Computed values

Q: What does r2SCAN give for FeMnTc4Ge2 in No. 123?
A: The ρ is 9.99 g/cm^3, the cohesive energy per atom is 5.25 eV per atom and the DOS(EF) is 0.435 per eV per atom.

Q: What does PBEsol give for Si: silicon with 2 Al and 1 As added, and 1 Si removed, in charge state +2, structure 171426?
A: The relative energy (starting structure = 0) is -1.68 eV.

Q: What does r2SCAN give for FeNpUB6 in No. 55?
A: The ρ is 10.62 g/cm^3, the ΔE vs. competing phases is 39 meV per atom, the cohesive energy per atom is 6.24 eV per atom and the DOS(EF) is 0.35 per eV per atom.

Task: estimate the r²SCAN+rVV10 result for Ra2SrCl6 in I4/mmm.
Answer: static k value 6.9

Q: What does HSE06 give for PdICl in No. 14?
A: The computed direct gap Eg^dir is 1.95 eV.

Q: What does r2SCAN give for RuNi6Ca3B2 in No. 166?
A: The ρ is 6.11 g/cm^3, the ΔE vs. competing phases is 41 meV per atom, the cohesive energy per atom is 4.66 eV per atom and the DOS(EF) is 0.73 per eV per atom.

Task: estimate the r²SCAN+rVV10 result for MnCsTe2 in No. 119.
Answer: current spin polarization along the optimal direction 0.0 %, maximum altermagnetic spin splitting 0.00 eV and average altermagnetic (AM) splitting of opposite-spin bands 0.000 eV

Q: What does r2SCAN give for Zn3Y in No. 62?
A: The mean atomic volume is 18.1 A^3/atom.
As measured, it has a volume of 18.62 Å³/atom (diffraction).

Task: estimate the PET-OMat-S+D3(BJ) (machine-learned potential) result for hexagonal La2O2S.
Answer: mean atomic volume 19.4 A^3/atom
When La2O2S (P-3m1) is measured, the volume is 19.70 Å³/atom (diffraction).

Q: What does r2SCAN give for Li2HfO3 in C2/c?
A: The ρ is 6.69 g/cm^3, the ΔE vs. competing phases is -23 meV per atom and the cohesive energy per atom is 6.01 eV per atom.
In experiments on Li2HfO3 (Cc), the density is 6.54 g/cm³ (directly measured, not X-ray density).

Q: What does r²SCAN+rVV10 give for TlKCl4 in No. 88?
A: The mean atomic volume is 29.4 A^3/atom.
When it is measured, the volume is 30.33 Å³/atom (diffraction).

Q: What does r²SCAN+U give for V3MgO4 in No. 47?
A: The ρ is 5.05 g/cm^3 and the ΔE vs. competing phases is 14 meV per atom.

Q: What does HSE06 give for CaSiN2 in Pna21?
A: The computed band-gap energy is 4.81 eV.
In the lab, CaSiN2 (orthorhombic, Pbca) shows an optical gap of 4.16 eV (powder, diffuse reflection spectrum).

Q: What does r²SCAN+rVV10 give for Na2SiP2 in No. 72?
A: The minimum optical phonon frequency at q = 0 is 79 cm⁻¹ and the highest zone-centre vibrational frequency including the LO shift is 505 cm⁻¹.

Q: What does r2SCAN give for AgBaF6 in C2/m?
A: The energy cost of F2 loss is 0.77 eV per molecule and the mass of F2 liberated in step 1 per unit mass of starting material is 5.3 %.

Task: estimate the PBE result for PbPdLa in No. 189.
Answer: ρ 9.83 g/cm^3, cohesive energy per atom 4.39 eV per atom and DOS(EF) 0.36 per eV per atom

Task: estimate the PBEsol result for wurtzite AlN in No. 186.
Answer: bulk modulus K 202 GPa
Experiment gives it a bulk modulus of 207.9 GPa (hexagonal).

Q: What does derived from harmonic phonons (r²SCAN+U, with PBEsol+U's Born charges) give for MnLi3OF3 in No. 129?
A: The harmonic CV per unit volume at 298 K from r2SCAN with a Hubbard U correction is 3.79 MJ/(m³·K).

Q: What does r2SCAN give for NaCl in No. 65?
A: The formation energy per atom is -2.01 eV per atom.
Experimentally, NaCl (phase not stated) has a formation enthalpy of -411 kJ/mol (standard enthalpy).

Task: estimate the r2SCAN result for Co2CaB2 in No. 62.
Answer: ρ 4.82 g/cm^3, ΔE vs. competing phases 151 meV per atom, cohesive energy per atom 4.98 eV per atom and DOS(EF) 0.34 per eV per atom

Task: estimate the r²SCAN, of the electrons alone result for LuLaO3 in No. 161.
Answer: index of refraction 2.066 and double refraction 0.065

Task: estimate the PBEsol result for Cu6RhIr in No. 187.
Answer: lattice parameter along the a axis 5.166 Å, cell length c 4.181 Å, ρ 11.62 g/cm^3, average distance from each atom to its closest neighbor 2.559 Å, shortest bond length from Cu to its first coordination sphere 2.548 Å and distance from Cu to its farthest first-shell neighbor 2.618 Å

Q: What does PBEsol give for an isolated sheet of BiCl3?
A: The conduction band minimum below the vacuum level is 4.32 eV.

Task: estimate the PET-MAD-S 1.6 (machine-learned potential) result for zinc blende GaAs in No. 216 (biaxially strained by +2.4% in the (001) plane).
Answer: elastic strain energy 8.002 meV per atom and average in-plane stress (tensile positive) 2.325 GPa